Calculated properties

trigonal InAl5AsSb5 (P3m1), 1.5 GPa; PET-OMat-S+D3(BJ) (machine-learned potential); volume 28 Å³ per atom
monoclinic Ba2SiSb6 (C2/c); DFT (r2SCAN); volume 35 Å³ per atom
orthorhombic Ru2Si3; DFT (r2SCAN); volume 14 Å³ per atom; vs measured: volume 13.45 Å³/atom (diffraction)
orthorhombic Mg2Au5Al (Pbam); DFT (r2SCAN); volume 17 Å³ per atom
trigonal V8Zn2C3N3 (P-3m1); DFT (r2SCAN); volume 10 Å³ per atom
trigonal CaPbBi2Te5 (P3m1); DFT (r2SCAN); volume 36 Å³ per atom
tetragonal MgRu2Sb2 (I4/mmm); DFT (r2SCAN); volume 21 Å³ per atom
tetragonal TiCoNi2 (P4/mmm); EAM (force field); volume 12 Å³ per atom
tetragonal CdBeSe2 (I-42d); r²SCAN+rVV10; volume 22 Å³ per atom
orthorhombic Pd3Se4 (Cmcm); DFT (r2SCAN); volume 25 Å³ per atom
cubic Pb2ScNbO6 (Fm-3m); SCAN+rVV10; volume 13 Å³ per atom
monoclinic PtCu5 (Cm); DFT (r2SCAN); volume 12 Å³ per atom
rhombohedral PbSnTe2 (R-3m); r²SCAN+rVV10; volume 33 Å³ per atom
monoclinic Sc6Pt2O (P2_1/c); DFT (r2SCAN); volume 19 Å³ per atom
monoclinic AgZnGaS3 (Cm); DFT (r2SCAN); volume 21 Å³ per atom
trigonal AlSiCN (P3m1); DFT (r2SCAN); volume 10 Å³ per atom
Heusler FeCo2Ge (Fm-3m), -1.2% [110] uniaxial strain; SevenNet-0 (machine-learned potential); volume 12 Å³ per atom
monoclinic Ag2CuMgF6 (P2_1/c); DFT (r2SCAN); volume 12 Å³ per atom
La2Pd2Au3 (C2/m); DFT (r2SCAN); volume 22 Å³ per atom
tetragonal LiMnSi (P4/nmm); DFT (r2SCAN); volume 16 Å³ per atom
Sr2NaO2I (R-3m); DFT-PBEsol; volume 25 Å³ per atom
monoclinic Ti4W2C3As3 (C2/c); DFT (r2SCAN); volume 13 Å³ per atom
tetragonal LiTiPt2 (P4/mmm); MACE-MPA-0 (machine-learned potential); volume 15 Å³ per atom
orthorhombic WSi2 (Fmmm); vdW-DF3-opt1; volume 14 Å³ per atom; vs measured: WSi2 (I4/mmm): volume 13.48 Å³/atom (diffraction)